Simulation summary

Zr2BN [Cmcm, orthorhombic]; r2SCAN meta-GGA; r2SCAN resistivity of a square wire of width 8 nm at 300 K, including any spin-orbit correction: 41.4 μΩ·cm; τ_Drude (300 K, r2SCAN, SOC-corrected where applicable): 10.7 fs; phonon-limited resistivity at 77 K from the Ziman formula (r2SCAN, including any spin-orbit correction): 2.76 μΩ·cm; ω_p (r2SCAN + SOC correction, if any): 3.79 eV; phonon-limited TCR at 300 K (r2SCAN, including any SOC correction): 0.440 % per K; electrical resistivity anisotropy ratio (max/min): 1.46
CrMnZn2 [Pm, monoclinic]; r2SCAN meta-GGA; ρλ along the worst axis: 26.7 ×10⁻¹⁶ Ω m²
CuHg2AlS4 [I-4], Cu on Hg's site, site 2b at 0 0 0.5; r2SCAN with HSE06 band edges (remark: further charges may be stable); (0/-) CTL above the VBM: 0.50 eV; (0/-) CTL below the CBM: 0.84 eV
ZnVSF5 [P-1]; r2SCAN+U and PBEsol+U; frequency of the highest polar LO mode: 694 cm⁻¹
Nb2C [Pnma, orthorhombic]; MS2; formation energy per atom: -0.52 eV/atom [measured: Nb2C (hexagonal): formation enthalpy = -186.2 kJ/mol (298 K)]
ordered Cd0.2Zn0.8Se [R3m, rhombohedral], p-type transport; r2SCAN + spin-orbit coupling; highest power factor normalised by the relaxation time at 300 K: 2.6 ×10¹⁰ W/(m K² s); highest power factor normalised by the relaxation time at 600 K: 8.1 ×10¹⁰ W/(m K² s)
Cu2Sb-type MnAlGe [P4/nmm, tetragonal], P = 20 GPa; DFT (PBEsol); electronic density of states near the Fermi level (within about 0.2 eV): 0.518 states/eV per atom; spin polarization near E_F: -55.56 %; maximum local spin moment: 1.672 μB [measured: MnAlGe (P4/nmm) at ambient pressure: ordered moment = 1.4 μB (powder, for Mn, neutron diffraction)]
CaZnCoF6 [P-31c, trigonal], 300 K; r2SCAN+U; frequency ω at which the normalized cumulative κ_L of 100 nm grains reaches 50%: 76 cm⁻¹; frequency ω at which the normalized cumulative κ_L of 100 nm grains reaches 90%: 205 cm⁻¹
Cd2HgTe3 [Pmn2_1, orthorhombic], (010) slab, film 13.8 angstroms in thickness; r2SCAN meta-GGA; surface electron affinity χ: 4.04 eV
HgZn2S3 [R3m, rhombohedral]; MS0; mean atomic volume: 21.7 Å^3/atom
Ca2CdP2 [Cmc2_1, orthorhombic], 300 K; r2SCAN meta-GGA; third-order force as a percentage of the second-order force for classical thermal displacements: 18; four-phonon percentage of the total scattering rate of heat-carrying phonons: 4; percentage of lattice thermal conductivity from wave-like tunnelling: 6
CsBe2F5 [P4132]; r2SCAN meta-GGA; band-gap shift per unit pressure: 179 meV/GPa; calculated dE_g/d ln V: -4.55 eV; calculated hydrostatic deformation potential of the lowest direct gap (dE/d ln V): -4.62 eV; bulk modulus under hydrostatic loading: 25.4 GPa